Simulation summary

Formula  Symmetry  Functional  Superconducting temperature by isotropic Eliashberg theory [K]  lab value
Cd-Pb compound Cd₂Pb₃  I4/mmm  isotropic Eliashberg theory in PBEsol  4.6  -
Ba-Au compound Ba₃Au  Immm  isotropic Eliashberg theory in PBEsol  0.0  -
SSbSe  P3m1  isotropic Eliashberg theory in PBEsol  10.2  -
NbC (niobium carbide)  P6₃/mmc  isotropic Eliashberg theory in PBEsol  10.2  NbC (Fm-3m): superconducting temperature = 11.1 K
ordered Rb₂Ba₀.₅Sr₀.₅Ag  R3m  isotropic Eliashberg theory in PBEsol  0.0  -
Tl5Se3  R-3m  isotropic Eliashberg theory in PBEsol  0.8  -
Sr2AgCd  Fm-3m  isotropic Eliashberg theory in PBEsol  0.2  -
Ti₃NbAu₂C₂ (titanium niobium gold carbide)  P3m1  isotropic Eliashberg theory in PBEsol  2.0  -
Mg₂IrH₃ (magnesium iridium hydride)  P4/mmm  isotropic Eliashberg theory in r2SCAN  0.0  -
ScMg6In3B8  P-6m2  isotropic Eliashberg theory in r2SCAN  1.4  -
GeHRhSc  P4/nmm  isotropic Eliashberg theory in PBEsol  1.2  -
PtTl2  I4/mcm  isotropic Eliashberg theory in PBEsol  1.1  superconducting temperature = 1.58 K (C16)
TcH (technetium hydride)  P6₃/mmc  isotropic Eliashberg theory in PBEsol  0.4  -
Zr-Re-Bi compound Zr₆ReBi₂  P6̄2m  isotropic Eliashberg theory in PBEsol  14.1  -
HNTi₂  R3̄m  isotropic Eliashberg theory in PBEsol  0.0  -
CI₂Zr₂  P3̄m1  isotropic Eliashberg theory in PBEsol  0.0  -
ordered Ba₀.₇₅Sr₀.₂₅Sn₀.₇₅Si₀.₂₅  Amm2  isotropic Eliashberg theory in PBEsol  0.0  -
La-Ir-Zn compound LaIr₃Zn₂  P6/mmm  isotropic Eliashberg theory in PBEsol  5.7  -
Ti₂RhB₂ (titanium rhodium boride)  Cmmm  isotropic Eliashberg theory in PBEsol  0.7  -
PtTe₂ (platinum telluride)  P3̄m1  isotropic Eliashberg theory in PBEsol  0.0  -
La-Mg compound La₅Mg  R32  isotropic Eliashberg theory in PBEsol  5.5  -
Ti-Nb-Hg-In compound Ti₃Nb₃HgIn  R3  isotropic Eliashberg theory in PBEsol  13.6  -
ZrTcSb  I4/mmm  isotropic Eliashberg theory in r2SCAN  3.6  -
Ba2Hg  I4/mmm  isotropic Eliashberg theory in PBEsol  0.3  -
Sc2TcAl  Fm-3m  isotropic Eliashberg theory in PBEsol  0.0  -
inverse perovskite CInTi₃  -  isotropic Eliashberg theory in PBEsol  0.0  -
La₄N₃ (lanthanum nitride)  Pm3̄m  isotropic Eliashberg theory in PBEsol  2.8  -
LaIr₃B₂ (lanthanum iridium boride)  P6/mmm  isotropic Eliashberg theory in PBEsol  3.0  superconducting temperature = 1.65 K
AgTaS2  P-6m2  isotropic Eliashberg theory in PBEsol  0.7  -
RhCuH₂ (rhodium copper hydride)  R3̄m  isotropic Eliashberg theory in PBEsol  1.8  -
Ca2Ru3CuGe4  P-4m2  isotropic Eliashberg theory in PBEsol  0.2  -
Li-Pd-Al compound LiPdAl₂  Fm3̄m  isotropic Eliashberg theory in PBEsol  0.0  -